First-principles data

Calculations on MoV3O8 (space group C2/m) with rev-vdW-DF2 yield a calculated energy gap of 0.00 eV.
With r2SCAN+rVV10, we obtain for NbI₄ (space group P1̄, no. 2) (spin-paired calculation) a density of 5.48 g/cm^3 and a cohesive energy Ec of 3.06 eV/atom. In experiments on NbI4 (Cmc21), the density is 5.6 g/cm³.
With MS2, we obtain for GaSb (pressure: 1 GPa) an electron effective mass m* of 0.03 mₑ. As measured, GaSb (zincblende, F-43m) at ambient pressure has an electron mass of 0.042 m_e (300 K).
With r2SCAN meta-GGA, we obtain for Hf₁₁GaN₁₂ (space group P3̄m1, no. 164) a formation energy of -1.77 eV/atom.
With PET-OMat-S (machine-learned potential), we obtain for Al₃GaP₂As₂ (space group P4̄m2, no. 115) an isotropic average of the lattice thermal conductivity tensor at 300 K of 41.01 W m-1 K-1, a lattice thermal conductivity perpendicular to the c axis at 300 K of 44.70 W m-1 K-1, a κL along the c axis at 300 K of 33.63 W m-1 K-1 and an orientation-averaged phonon thermal conductivity at 300 K for isotopically pure material of 41.64 W m-1 K-1.
Calculations on Lu₄O₄SeS (space group P2/c, no. 13) with DFT (PBE) yield a magnetization M of 0.00 μ_B/atom.
Calculations on HgZrH6 (space group R-3m) with LAK yield a calculated energy gap of 0.00 eV.
Calculations on PtKIO₆ (space group P312, no. 149) with r2SCAN meta-GGA yield a magnetization M of 0.00 μ_B/atom.
Calculations on CrB-type NiB (ε_biax = +1% in the (001) plane) with DFT (PBEsol) yield a lowest ω_opt(Γ) (< 0 if imaginary) of 204.5 1/cm, a λep of 0.226 and an electron MFP at 300 K of 11.42 nm.
Calculations on PbZnTe2 (space group P3m1) with r2SCAN+rVV10 yield a density of 6.92 g/cm^3, a decomposition energy (negative if stable) of 40 meV per atom and a cohesive energy Ec of 2.92 eV/atom.
With r2SCAN meta-GGA, we obtain for HfZr₂CN₂ (space group I4/mmm, no. 139) (using the Ti₂HfCN₂ cell parameters) a bulk resistivity × MFP, c direction of 10.31 10⁻¹⁶ Ω m².
Calculations on a (112̄0)-oriented α-GeTe surface (space group R3m, no. 160) (thickness t = 10.4 Å) with DFT (PBEsol) yield a surface IP of 4.72 eV.
With DFT (PBE), we obtain for WCrCa₂O₈ (space group I4̄m2, no. 119) a hole effective mass mh* harmonically averaged over directions of 7.001 mₑ, a Hill-averaged shear modulus GH of 26.96 GPa, a Young's modulus (Voigt–Reuss–Hill average) of 71.66 GPa, a highest zone-center phonon frequency of the computed cell of 943.8 1/cm and an E_mix (ref. CaCrO₄ and CaWO₄, both I41/amd) of 0.601 meV per atom.
Calculations on a sheet of W2SSe3 with HSE06@PBE yield a calculated energy gap of 2.18 eV.
With DFT (PBE), we obtain for Co₃MgB₂ (space group P6/mmm, no. 191) a V/N of 10.2 Å^3/atom.
Calculations on Ta₂Sn₃Hf₂O₁₂ (space group R3m, no. 160) with r2SCAN+rVV10 yield a magnetization M of 0.00 μ_B/atom.
Calculations on MoTiN (space group R3m, no. 160) with r2SCAN meta-GGA yield a lowest ω_opt(Γ) (< 0 if imaginary) of 193.1 1/cm.
Calculations on Ti₃O₅ (space group C2/m, no. 12) with r2SCAN meta-GGA yield a formation energy of -3.23 eV/atom. In experiments on it, the formation enthalpy is -2443 kJ/mol, or -3.165 eV/atom (298 K).
Calculations on K3O(OH) (space group R3c) with HSE06 hybrid DFT yield a calculated minimum vertical gap between the valence and conduction bands of 3.17 eV.
With DFT (PBE), we obtain for PtHfSi (space group F4̄3m, no. 216) a density of 11.71 g/cm^3, a decomposition energy (negative if stable) of 100 meV per atom and a cohesive energy Ec of 6.50 eV/atom.
With DFT (PBEsol), we obtain for rutile SnO2 (space group P42/mnm) (at 6 GPa) a V/N of 11.9 Å^3/atom. Experimentally, SnO2 (P42/mnm) at ambient pressure has a volume of 11.92 Å³/atom (diffraction).
Calculations on breithauptite (NiSb) (uniaxial [0001] strain of +3%, laterally clamped) with SevenNet-l3i5 (machine-learned potential) yield a lowest ω_opt(Γ) (< 0 if imaginary) of 102.3 1/cm.
With DFT (PBEsol), we obtain for Zr₃HfN₄ (space group P4/mmm, no. 123) a density of 9.018 g/cm^3, a mean nearest-neighbour distance of 2.253 Å, a unit cell dimension a of 3.212 Å, a unit-cell edge length c of 9.071 Å and a ⟨dNN⟩ (Zr site, 6-fold coordination) of 2.273 Å.
Calculations on CuPdAuIn (space group P3m1, no. 156) with SevenNet-0 (machine-learned potential) yield a lowest ω_opt(Γ) (< 0 if imaginary) of 91.77 1/cm.
Calculations on a two-dimensional (2D) nanosheet of Bi₂OS₂ (space group P4/nmm, no. 129) (1 monolayer) with rev-vdW-DF2 yield an energy of cleavage of 0.60 J m⁻².
With r2SCAN meta-GGA, we obtain for Ba2HfTiO6 (space group P4mm) a density of 7.19 g/cm^3, a decomposition energy (negative if stable) of 2 meV per atom and a cohesive energy Ec of 6.75 eV/atom.
Calculations on MnNaF₄ (space group I4̄2m, no. 121) with r2SCAN+U+rVV10 yield a density of 3.54 g/cm^3 and a decomposition energy (negative if stable) of 26 meV per atom.
Calculations on SrWO3 (space group Pm-3m) with r2SCAN, from the Fermi surface yield an average unscreened plasma frequency of 3.68 eV.
With r2SCAN+rVV10, we obtain for antiperovskite Ag₃SBr a magnetization M of 0.00 μ_B/atom.
With r2SCAN meta-GGA, we obtain for Co₂NaAs₂ (space group I4/mmm, no. 139) a magnetization M of 0.00 μ_B/atom.
With PET-MAD-S 1.6 (machine-learned potential), we obtain for SnNaSi (space group P4/nmm, no. 129) a c11 of 38.85 GPa, a c12 of 43.65 GPa, a c13 of 23.09 GPa, a c33 of 53.91 GPa and a c44 of 15.95 GPa.
With r2SCAN meta-GGA, we obtain for Tl₂Pd (space group P3̄m1, no. 164) a density of 11.24 g/cm^3, a decomposition energy (negative if stable) of 155 meV per atom, a cohesive energy Ec of 2.77 eV/atom and a density of states at the Fermi energy of 0.40 per eV per atom.